DFT results

formula & space group & case & experiment & method & remark & result \\
\hline
monoclinic HgBe$_{2}$Te$_{3}$ (mercury beryllium telluride) & Cc, no. 9 & - & - & r²SCAN+rVV10 & - & average volume per atom 26 Å^3/atom \\
TiCr2 & Fd-3m & +1.2% uniaxial strain along [111] & unstrained TiCr2 (C15, Fd-3m): a = 6.91 Å & r2SCAN & - & lattice parameter along the a axis 6.818 angstrom; calculated density 6.367 g/cm^3; average nearest-neighbor distance 2.540 angstrom; shortest bond length from Cr to its first coordination sphere 2.398 angstrom; longest Cr–X distance (X = first-shell neighbor) 2.423 angstrom; average lateral strain -0.384 % \\
orthorhombic intermetallic Hf$_{2}$Ir$_{5}$Pt & Pbam, no. 55 & - & - & HSE06 & - & near-Fermi-level density of states (DOS, window half-width ≈ 0.4 eV) 0.360 states/eV per atom \\
tetragonal intermetallic Nd$_{2}$Ni$_{2}$Cd & P4/mbm, no. 127 & - & - & r2SCAN & metallic, and in good metals electrons carry most of the heat & bulk modulus divided by modulus of rigidity 2.58; longitudinal sound velocity v$_{L}$ 3.70 km s⁻¹; transverse elastic wave velocity v$_{t}$ 1.87 km s⁻¹; average acoustic velocity 2.10 km s⁻¹; Debye temperature 225 K; amorphous limit of the lattice thermal conductivity 0.54 W/(m K) \\
monoclinic intermetallic Mg$_{2}$PdGa$_{2}$ & C2/m, no. 12 & - & - & r2SCAN & - & number of electrons in occupied 4d states per Pd atom 9.4; normalized first moment of the occupied Pd 4d projected density of states about E$_{F}$ -3.68 eV; number of electrons in occupied 4s states per Ga atom 1.4; normalized first moment of the occupied Ga 4s projected density of states about E$_{F}$ -6.40 eV; number of electrons in occupied 4p states per Ga atom 2.8; normalized first moment of the occupied Ga 4p projected density of states about E$_{F}$ -2.86 eV \\
orthorhombic VHf$_{2}$TaSi$_{4}$ (vanadium hafnium tantalum silicide) & Pmmm, no. 47 & - & - & LDA & - & near-Fermi-level density of states (DOS, window half-width ≈ 0.2 eV) 0.542 states/eV per atom \\
hexagonal LuPt$_{2}$B (lutetium platinum boride) & P6$_{2}$22, no. 180 & - & - & r²SCAN with spin–orbit coupling & The undoped crystal's own electrons and holes change the coefficient by 10 μV/K or more up to 10²¹ per cm³ at 300 K, up to 10²¹ at 600 K and up to 10²¹ at 900 K, and the second set's often at heavier doping and lower temperature too. Those values, of which some even have their sign reversed, hang on the overlap, and on giving electrons and holes the same relaxation time. r2SCAN can close a real gap. HSE06 gives these bands no gap & undoped a-axis Seebeck coefficient at room temperature 38 μV/K; undoped a-axis Seebeck coefficient at 600 K 37 μV/K; undoped a-axis Seebeck coefficient at 900 K 16 μV/K; intrinsic Seebeck coefficient along the c axis at room temperature -20 μV/K; intrinsic Seebeck coefficient along the c axis at 600 K -32 μV/K; intrinsic Seebeck coefficient along the c axis at 900 K -40 μV/K \\
monoclinic Cu$_{2}$CdSnTeSe$_{3}$ & Cm, no. 8 & - & - & r²SCAN with spin–orbit coupling & The undoped crystal's own electrons and holes change the coefficient by 10 μV/K or more up to 10¹⁹ per cm³ at 300 K, up to 10²⁰ at 600 K and up to 10²⁰ at 900 K, and the second set's often at heavier doping and lower temperature too. Those values, of which some even have their sign reversed, hang on the gap, and on giving electrons and holes the same relaxation time. r2SCAN usually makes a gap too narrow. HSE06 gives these bands a gap of 0.53 eV & σ/τ at zero doping and T = 300 K 0.45 ×10¹⁸ per Ω m s; σ/τ at zero doping and T = 600 K 1.4 ×10¹⁸ per Ω m s; σ/τ at zero doping and T = 900 K 3.2 ×10¹⁸ per Ω m s \\
NbMnGe & Pnma & - & - & r2SCAN & - & plasma frequency ω$_{p}$ 2.59 eV; rms Fermi velocity ⟨v_F²⟩^(1/2) 2.77 ×10⁵ m/s; interconnect figure of merit ρλ 21.9 ×10⁻¹⁶ Ω m²; lowest plasma frequency ω$_{p}$ 2.38 eV; maximum plasma frequency 2.76 eV; ρλ along the most favorable axis 19.8 ×10⁻¹⁶ Ω m² \\
CdSc2O4 & Fd-3m & - & - & HSE06 & - & calculated band gap E$_{g}$ 4.5 eV \\
triclinic CaGe$_{2}$O$_{5}$(10$\bar{1}$)/TiO$_{2}$(101) [I4$_{1}$/amd] & - & - & - & r²SCAN+rVV10 with HSE06 band edges & - & valence band offset ΔE$_{v}$ (positive if lower in TiO$_{2}$) 0.188 eV; conduction band offset ΔE$_{c}$ (positive if lower in TiO$_{2}$) 1.27 eV \\
orthorhombic Na$_{2}$CuVF$_{7}$ (sodium copper vanadium fluoride) & Pnma, no. 62 & - & - & r²SCAN+U & - & electron effective mass m$_{e}$* along the b direction 2.0 m₀; a-axis electron effective mass 26 m₀; electron effective mass along c 46 m₀ \\
orthorhombic intermetallic Cs$_{2}$AuBi & Cmcm, no. 63 & biaxially strained by -1.5% in the (100) plane & - & HSE06 & - & calculated band gap E$_{g}$ 1.4 eV \\
Mg2Cd2S3Se & R3m & on the lattice of Mg2Zn2S3Se & - & HSE06 & - & calculated E$_{g}$^dir 3.085 eV; optical transition energy (median) 7.812 eV \\
monoclinic BaMoO$_{4}$ (barium molybdenum oxide) & P2$_{1}$/c, no. 14 & - & - & Boltzmann equation in r²SCAN+U & - & r2SCAN+U coherence fraction κ$_{C}$/(κ$_{P}$ + κ$_{C}$) at room temperature 38 %; κ$_{lat}$ anisotropy ratio (max/min) at room temperature from BTE calculations using r2SCAN with a Hubbard U correction 1.71; smallest principal value of the lattice thermal conductivity tensor at room temperature from the Boltzmann transport equation with r²SCAN+U 0.77 W/(m K); mean relative phonon linewidth at room temperature (r2SCAN+U) 5.2 %; average lattice thermal conductivity at room temperature from the Boltzmann transport equation with r2SCAN+U 1.00 W/(m K) \\
La3N2 & R-3m & - & - & LDA & - & softest optical mode frequency at q = 0 (negative if unstable) 65.17 cm⁻¹ \\
tetragonal SrMnRhGe$_{2}$ (strontium manganese rhodium germanide) & I$\bar{4}$m2, no. 119 & - & - & r2SCAN & - & d(log moment)/d(log volume) 0.55; hydrostatic bulk modulus 77.5 GPa \\
monoclinic Tl$_{3}$ScSb$_{2}$Se$_{6}$ & C2/m, no. 12 & - & - & r²SCAN+rVV10 & - & calculated minimum vertical band gap in the presence of SOC 0.76 eV \\
tetragonal Cu$_{18}$Ni$_{4}$Te$_{15}$ (copper nickel telluride) & P4mm, no. 99 & - & - & r2SCAN & - & average volume per atom 22 Å^3/atom \\
film of ZrBi on 4H-SiC(000$\bar{1}$) & - & - & - & r2SCAN & - & interfacial energy 1.48 J/m^2 \\
triclinic ZnInAlTeSe$_{3}$ & P1, no. 1 & hole carriers & - & HSE06 with spin–orbit coupling & - & highest power factor normalised by the relaxation time at room temperature 9.5 ×10¹⁰ W/(m K² s); highest power factor normalised by the relaxation time at 600 K 29 ×10¹⁰ W/(m K² s); highest power factor normalised by the relaxation time at 900 K 47 ×10¹⁰ W/(m K² s) \\
Sc4ZnC2Bi & P-6m2 & - & - & r2SCAN & - & hydrostatic bulk modulus 88.6 GPa \\
tetragonal Ba$_{2}$SeH$_{2}$ & I4/mmm, no. 139 & - & - & PBEsol & - & calculated band gap E$_{g}$ 2.0 eV \\
orthorhombic SrBiO$_{2}$Br & Cmcm, no. 63 & Se-on-Br substitution, at the chemical potential limit most favorable to the defect & - & r²SCAN with HSE06 band edges & - & defect formation energy with E$_{F}$ halfway between the VBM and CBM 0.02 eV \\
NiAs-type NbS(11$\bar{2}$0) & - & slab: large & - & r2SCAN & - & H adsorption energy (r2SCAN) -0.59 eV \\
orthorhombic Pt$_{3}$Si & - & Sb-on-Si substitution, 1 out of 8 & - & r2SCAN & - & lattice parameter along the a axis 5.694 angstrom; b-axis length 7.638 angstrom; unit-cell edge length c 5.601 angstrom; average nearest-neighbor distance at the 6-coordinate dopant site 2.634 angstrom; ΔV/V (per-atom volumes) 2.582 % \\
tetragonal TaMoN (tantalum molybdenum nitride) & P4/nmm, no. 129 & [001] axis strained uniaxially by +2% & unstrained TaMoN (P4/nmm): volume 12.34 Å³/atom (diffraction) & PET-OMAD-S (machine-learned potential) & - & average volume per atom 12 Å^3/atom \\
TiNbO4 & I41md & - & - & PBEsol & without LO-TO splitting & highest-frequency Γ mode without LO–TO splitting 674 cm⁻¹ \\
triclinic Bi$_{7}$Ta$_{3}$O$_{18}$ (bismuth tantalum oxide) & P1, no. 1 & conduction-band electrons & - & r²SCAN with spin–orbit coupling & - & thermopower at room temperature for a doping level of 1e+18 cm⁻³ -516 μV/K; thermopower at room temperature for a doping level of 1e+19 cm⁻³ -320 μV/K; thermopower at room temperature for a doping level of 1e+20 cm⁻³ -143 μV/K; thermopower at room temperature for a doping level of 1e+21 cm⁻³ -22 μV/K \\
triclinic Nb$_{2}$MoO$_{8}$ (niobium molybdenum oxide) & P1, no. 1 & - & - & r2SCAN & signs depend on the cell's orientation & piezoelectric strain tensor component d$_{11}$ 6.1 pC/N; piezoelectric strain tensor component d$_{12}$ -2.5 pC/N; piezoelectric strain tensor component d$_{13}$ -2.4 pC/N; piezoelectric strain tensor component d$_{14}$ -0.5 pC/N; piezoelectric strain tensor component d$_{15}$ 0.2 pC/N; piezoelectric strain tensor component d$_{16}$ 0.8 pC/N \\
hexagonal Mg$_{3}$BN$_{3}$(0001) & P6$_{3}$/m, no. 176 & 11.2 Å thick film & - & WC & doubtful: it includes the strain energy of another functional's geometry & surface energy 0.7 J/m^2 \\
orthorhombic intermetallic Zr$_{4}$Ni$_{3}$Rh & Pmm2, no. 25 & - & - & r2SCAN & - & calculated band gap E$_{g}$ 0.0 eV \\